Task: estimate the DFT (r2SCAN) result for eringaite (calcium scandium silicate).
Answer: volume 11.5 Å³/atom
In the lab, it shows a volume of 11.40 Å³/atom (diffraction).

Task: estimate the r²SCAN+rVV10 result for Zr5P2Te4 (R-3m).
Answer: volume 23.5 Å³/atom

Task: estimate the MACE-MPA-0 (machine-learned potential) result for NiCuSn (Imma, No. 74) (pressurized to 4.5 GPa).
Answer: volume 14.5 Å³/atom

Task: estimate the DFT (r2SCAN) result for InScN2 (Pmc21, No. 26).
Answer: volume 15.0 Å³/atom

Q: What does DFT (r2SCAN) give for Hf2WAu (P4/mmm, No. 123)?
A: The volume is 18.8 Å³/atom.

Task: estimate the r²SCAN+rVV10 result for K2Cd6Te7 (P42nm, No. 102).
Answer: volume 36.0 Å³/atom

Task: estimate the PET-OMAD-S (machine-learned potential) result for YZnGa3 (I4mm).
Answer: volume 18.1 Å³/atom

Q: What does BEEF-vdW give for iron(III) telluride (R-3, No. 148)?
A: The volume is 21.7 Å³/atom.

Task: estimate the rev-vdW-DF2 result for HfSeTe (C2/m, No. 12).
Answer: volume 28.3 Å³/atom

Task: estimate the DFT (r2SCAN) result for Bi2In13Se21 (R-3).
Answer: volume 30.2 Å³/atom

Task: estimate the hybrid DFT (HSE06) result for Pd2In3 (P-3m1, No. 164).
Answer: volume 20.0 Å³/atom

Q: What does hybrid DFT (HSE06) give for AlGa3Sb3P (R3m, No. 160)?
A: The volume is 26.6 Å³/atom.

Q: What does hybrid DFT (HSE06) give for BiCu3Se4 (I-42m, No. 121)?
A: The volume is 23.6 Å³/atom.

Task: estimate the DFT (r2SCAN) result for SrSnH6 (Fm-3m, No. 225).
Answer: volume 18.8 Å³/atom

Q: What does hybrid DFT (HSE06) give for TaNi2Cu (I4/mmm, No. 139)?
A: The volume is 12.4 Å³/atom.

Q: What does hybrid DFT (HSE06) give for NbMnSi (P-62m, No. 189)?
A: The volume is 15.0 Å³/atom.
When it is measured, the volume is 14.07 Å³/atom (diffraction).